Computed values

| Formula | Space group | Case | Method | Remark | Result | experiment |
|---|---|---|---|---|---|---|
| BaSi₂O₂N₂ | No. 60 | point defect N_{Si}, defect formation energy minimized over growth conditions | r²SCAN with HSE06 band edges | - | ΔH_f (E_F = E_VBM + E_g/2) 9.28 eV | - |
| CdSO₄·H₂O | No. 14 | point defect F_{O}, atomic position 4e: 0.28, 0.1, 0.23 | HSE | - | charge-state transition level (+/−) referenced to the VBM 4.01 eV; charge-state transition level (+/−) under the CBM 1.61 eV | - |
| HfSe₃ | No. 11 | - | HSE | - | electronic density of states near the Fermi level (within about 0.4 eV) 0.019 states/eV per atom | - |
| RbGeSbO5 | Pna21 | - | r²SCAN | - | conduction-band density-of-states effective mass 0.38 m_e; N_C (300 K) 5.9e+18 cm⁻³; ΔE to next CB 0.87 eV; effective mass (holes) 8.3 m_e; hole density-of-states effective mass 13 m_e; hole effective density of states (Nv) at 300 K 1.2e+21 cm⁻³ | - |
| Tl₂MoSCl₅ | No. 107 | - | r²SCAN+U+rVV10 | - | CBM effective mass 5.70 m_e | - |
| Bi₂OS₂(001)/Li₂O(111) interface | - | - | r²SCAN+rVV10 with HSE06 band edges | - | VBO (Bi₂OS₂ relative to Li₂O) -0.136 eV; CBO (Bi₂OS₂ relative to Li₂O) -5.86 eV | - |
| Cs₂LiMnS₄ | No. 70 | - | r²SCAN+rVV10 | - | average Bader volume of Cs 38.5 Å³; average Bader volume of Li 3.4 Å³; average Bader volume of Mn 10.2 Å³; average Bader volume of S 35.3 Å³ | - |
| YZrTe₄ | No. 10 | - | r²SCAN+rVV10 | - | volume-normalised absorption cross-section of a small spherical particle in water over 400–700 nm 21 μm²/μm³; volume-normalised absorption cross-section of a small spherical particle in water over 700–1350 nm 8.7 μm²/μm³ | - |
| Ba₂In₂Ge₂As | No. 12 | - | r²SCAN | - | magnitude of the In quadrupole coupling constant 187 MHz; max. NQR freq. (In) 31.1 MHz; electric field gradient V_zz at Ge -11.0 ×10²¹ V/m²; η_Q(Ge) 0.09; magnitude of the Ge quadrupole coupling constant 52.1 MHz; max. NQR freq. (Ge) 8.68 MHz | - |
| As₃₂Ge₃₀Te₃₈ glass | - | - | r²SCAN+rVV10 | a learned potential made the glass | gravimetric density 5.271 g/cm^3; Young's modulus of elasticity 27.204 GPa; mean coordination 2.937; average bond distance 2.589 Å; per-atom formation energy 0.081 eV/atom | - |
| VSbO₄Se | No. 4 | - | r²SCAN+U+rVV10 | - | calculated minimum direct energy gap 0.90 eV | - |
| Mg₅OSe₄ | No. 71 | - | r²SCAN | - | atomic volume 18.1 Å³ per atom | - |
| MgMnSiO₅ | No. 2 | - | r²SCAN+U | - | hole effective mass at 9° from [111̄] 3.1 m_e; hole effective mass m_h* at 19° from the (100) normal 14 m_e; hole effective mass at 28° from the b axis 19 m_e | - |
| MgPd2Al2 | P4/mbm | - | r²SCAN | - | CIELAB lightness L* 79; a* coordinate in CIELAB color space -1; CIELAB b* (+ yellow, − blue) 0.00; C* 1 | - |
| YCuAl | No. 157 | point defect Pb_{Al}, substituted fraction x = 1/9 | optB88-vdW | doubtful: it includes the strain energy of another functional's geometry | substitutional energy 0.75 eV | - |
| TiW₂Al | No. 225 | - | r²SCAN | - | magnetization M 0.12 Bohr magnetons per atom | - |
| ZrCuSiAs-type LaZnAsO | - | free holes | HSE06+SOC | - | highest power factor normalised by the relaxation time at 300 K with a Seebeck coefficient of magnitude no less than 100 microvolts per K 8.9 ×10¹⁰ W/(m K² s) | - |
| 2H-ZnS | - | conduction electrons | r²SCAN+SOC | - | largest ratio of power factor to scattering time at 300 K 1.8 ×10¹⁰ W/(m K² s); largest ratio of power factor to scattering time at 600 K 5.0 ×10¹⁰ W/(m K² s); largest ratio of power factor to scattering time at 900 K 8.9 ×10¹⁰ W/(m K² s) | - |
| CrPb4 | Im-3m | - | MACE-MPA-0 (machine-learned potential) | not the ground state | minimum optical phonon frequency ω_min at the Γ point (imaginary modes negative) -31.30 cm-1 | - |
| Ir | - | - | LAK | - | bulk elastic modulus 333 GPa | bulk modulus 355 GPa |
| Ba₂RuAu | No. 160 | - | PBEsol+DMFT | - | max. long-lived d moment (PM state) 0.215 μ_B; highest instantaneous on-site magnetic moment of the d electrons 1.398 μ_B; quasi-particle mass in units of the bare band mass 1.107 | - |
| MnFeGa2 | I4/mmm | (111) surface | r²SCAN | - | vacuum work function 4.30 eV | - |
| 33.3Ta₂O₅–57.3SiO₂–9.3TiO₂ glass (mol%) | - | - | r²SCAN+rVV10 | a learned potential made the glass; this method failed its lab check; its conductivities tend to be low | thermal conductivity (Allen-Feldman, 300 K) 0.652 W m⁻¹ K⁻¹; thermal diffusivity at 300 K 0.327 mm²/s | - |
| 6H-PbI2 | P3m1 | - | r²SCAN+rVV10 | - | 11 component of the elastic stiffness tensor in Voigt notation 26.4 GPa; 12 component of the elastic stiffness tensor in Voigt notation 10.6 GPa; 13 component of the elastic stiffness tensor in Voigt notation 9.4 GPa; 33 component of the elastic stiffness tensor in Voigt notation 19.5 GPa; 44 component of the elastic stiffness tensor in Voigt notation 6.4 GPa; 14 component of the elastic stiffness tensor in Voigt notation 1.1 GPa | - |